Task: estimate the PBEsol result for Ca2Mg5Si8O22(OH)2 [C2/m].
Answer: average volume per atom 11.1 Å^3/atom
Experimentally, Ca2Mg5Si8O22(OH)2 (C2/m) has a volume of 11.04 Å³/atom (diffraction).

Q: What does r2SCAN give for KAgSO4 [P31c]?
A: The zz component of the K electric-field-gradient tensor in its principal axis system is -1.96 ×10²¹ V/m², the electric field gradient asymmetry η at the potassium nucleus is 0.00, the modulus of the potassium nuclear quadrupole coupling e²Qq/h is 2.85 MHz, the highest ν_NQR(K) is 1.43 MHz, the zz component of the Ag electric-field-gradient tensor in its principal axis system is 9.39 ×10²¹ V/m² and the electric field gradient asymmetry η at the silver nucleus is 0.00.

Q: What does PBEsol give for ScInN2 [C2/m] (remark: doubtful)?
A: The m_h* (harmonic average over directions) is 0.602 m0.

Task: estimate the r2SCAN result for WCr2Si6 [C222].
Answer: theoretical direct gap E_g^dir 0.66 eV and theoretical SOC-corrected band gap 0.39 eV

Task: estimate the r2SCAN result for tetragonal thallium indium ditelluride [I4/mcm] (at a pressure of 3 GPa) (remark: without LO-TO splitting).
Answer: ω_max(Γ) 196 1/cm

Q: What does r2SCAN+rVV10 give for TlTmS2 [R-3m]?
A: The splitting of the top two valence bands is 1.01 eV.

Task: estimate the r2SCAN result for Ba3Hf2O7 [I4/mmm] (at 600 K).
Answer: lattice thermal conductivity (k_L) 2.3 W/m·K, isotopically pure κ_ph 2.3 W/m·K, lattice thermal conductivity at a crystallite size of 100 nm 1.9 W/m·K, phonon thermal diffusivity 0.90 mm²/s, volumetric heat capacity at constant volume 2.50 MJ/(m³ K) and anharmonic linewidth/frequency (heat-capacity-weighted, %) 6.8

Q: What does r2SCAN+rVV10 give for amorphous In8As16Te76 (remark: a learned potential made the glass)?
A: The density ρ is 5.57 g/cm³.

Task: estimate the r2SCAN+rVV10 result for I4/mcm Zr2Ni(110) on P-3m1 TiS2(0001) (remark: this method failed a lab check: work of separation).
Answer: ideal work of separation (W_sep) 3.01 J m-2

Q: What does r2SCAN+rVV10 give for Ti3Se2S4 [P3m1]?
A: The interband part of Im ε(ω) at a photon energy of 0.5 eV is 1.3, the interband part of Im ε(ω) at a photon energy of 0.75 eV is 8.3, the interband part of Im ε(ω) at a photon energy of 1 eV is 10, the interband part of Im ε(ω) at a photon energy of 1.25 eV is 12, the interband part of Im ε(ω) at a photon energy of 1.5 eV is 21 and the interband part of Im ε(ω) at a photon energy of 2 eV is 13.

Task: estimate the r2SCAN result for Gd2AlGe2 [C2/c].
Answer: volume-normalized absorption cross section of a small nanosphere in water (400–700 nm) 12 μm²/μm³ and volume-normalized absorption cross section of a small nanosphere in water (700–1350 nm) 5.1 μm²/μm³

Task: estimate the r2SCAN+SOC result for p-type carriers in monoclinic potassium hexachlorotellurate.
Answer: Seebeck coefficient (1e+18 cm⁻³ doping, 300 K) 669 μV/K, Seebeck coefficient (1e+19 cm⁻³ doping, 300 K) 472 μV/K, Seebeck coefficient (1e+20 cm⁻³ doping, 300 K) 279 μV/K and Seebeck coefficient (1e+21 cm⁻³ doping, 300 K) 114 μV/K

Task: estimate the r2SCAN result for Sr2MgNi3Sn4 [P-4m2].
Answer: reflectance dip wavelength 450 nm and reflectance at the local minimum of the reflection spectrum 34 %

Q: What does r2SCAN give for La4CoAu2 [C2/m]?
A: The unscreened plasma frequency is 2.71 eV, the Fermi velocity v_F (rms) is 2.96 ×10⁵ m/s, the ρ·λ is 21.8 ×10⁻¹⁶ Ω m², the minimum plasma energy ħω_p is 2.27 eV, the maximum plasma energy ħω_p is 3.18 eV and the ρλ along the most favorable axis is 16.6 ×10⁻¹⁶ Ω m².

Q: What does HSE06 give for CaNiCoF6 [P4_2nm]?
A: The theoretical direct gap E_g^dir is 5.29 eV.

Task: estimate the PBEsol result for cadmium tellurate [Pmn2_1] (remark: doubtful).
Answer: E_f -0.92 eV/atom